Simulation summary

| formula | symmetry | system | method | remark | result | lab value |
|---|---|---|---|---|---|---|
| monoclinic InSe | C2/m | at 300 K | r²SCAN+rVV10 | - | median speed (heat carriers along the worst direction) 0.97 km/s; median lifetime (heat carriers along the worst direction) 20 ps | - |
| crystalline Mg/a-ZrO2 stack | - | - | r²SCAN | a learned potential made the glass | work function of the parted electrode 3.620 eV; unrelaxed work of separation 2.326 J/m² | - |
| ordered ZnSnAs1.5P0.5 | C2, no. 5 | oxygen substitutional on phosphorus | r²SCAN+rVV10 with HSE06 band edges | further charges may be stable | zero phonon line (hole capture at charge 0) 0.55 eV; relaxation energy (hole capture at charge 0) 0.14 eV; mean phonon energy (hole capture at charge 0) 24 meV; lower bound on the Huang Rhys factor (hole capture at charge 0) 6.0; classical barrier to nonradiative capture (hole capture at charge 0) 0.30 eV; emission peak if radiative (hole capture at charge 0) 0.41 eV | - |
| AgAs3K2Se6 | P21/c, no. 14 | vacant selenium site, Wyckoff position 4e (0.09, 0.22, 0.06), at the chemical potential limit most favorable to the defect | r²SCAN+rVV10 with HSE06 band edges | further charges may be stable | formation energy with Fermi level in mid gap 1.36 eV | - |
| AgBaF4 | I4/mcm, no. 140 | - | r²SCAN | - | field gradient Vzz (Ag) -6.57 ×10²¹ V/m²; field gradient's asymmetry (Ag) 0.33; field gradient Vzz (Ba) 4.60 ×10²¹ V/m²; field gradient's asymmetry (Ba) 0.00; quadrupole coupling size (Ba) 26.3 MHz; highest NQR line (Ba) 13.1 MHz | - |
| Ca2GaLu3O12Si2 | I41/acd, no. 142 | - | PBEsol ΔSCF, scaled to measurement | - | estimated energy of Ce³⁺'s lowest 4f-5d absorption 2.85 eV | - |
| S4UY | C2/m, no. 12 | - | r²SCAN+rVV10 | - | energy above hull 75 meV/atom; cohesive energy 5.63 eV/atom; density 4.78 g/cm³; formation energy with spin-orbit coupling -1.874 eV/atom | - |
| Hf3MnZr2 | Cmmm, no. 65 | - | r²SCAN | - | permittivity at 633 nm (ε1) 2.8; permittivity at 633 nm (ε2) 24 | - |
| CdCsGdSe3 | Cmcm, no. 63 | - | r²SCANh | - | theoretical band gap 3.23 eV | band gap 2.54 eV (single crystal, (001) face) |
| MnPaSi2O8 | I-4m2 | - | HSE06 | - | sizes of the largest moments within atomic spheres (Mn) 3.60 μB | - |
| BaBi4In6 | P-6m2, no. 187 | - | r²SCAN+rVV10 | elastically unstable | elastic constant (C11) 35.5 GPa; elastic constant (C12) 39.4 GPa; elastic constant (C13) 35.9 GPa; elastic constant (C33) 46.3 GPa; elastic constant (C44) 4.6 GPa | - |
| HfNb2C3 | P-3m1 | - | r²SCAN | - | permittivity at 633 nm (ε1) -0.58; permittivity at 633 nm (ε2) 8.6 | - |
| BiCa2O6Ta | Cmc21, no. 36 | - | r²SCAN | - | mean Bader charge (Ca) 1.62 e; mean Bader charge (Bi) 1.89 e; mean Bader charge (Ta) 2.74 e; mean Bader charge (O) -1.31 e | - |
| CdCuGe2P3As | P1 | - | HSE06 | - | theoretical band gap 0.00 eV | - |
| Cs2TlCoF6 | Immm | - | r²SCAN+U | - | field gradient Vzz (Cs) 0.73 ×10²¹ V/m²; field gradient's asymmetry (Cs) 0.96; quadrupole coupling size (Cs) 0.061 MHz; highest NQR line (Cs) 0.012 MHz; field gradient Vzz (Tl) -1.87 ×10²¹ V/m²; field gradient's asymmetry (Tl) 0.50 | - |
| AsCuO6Pd | P-31c, no. 163 | - | r²SCAN | - | nearest neighbours (As–O) 1.84 Å; nearest neighbours (Pd–O) 1.97 Å; nearest neighbours (Cu–O) 2.05 Å | - |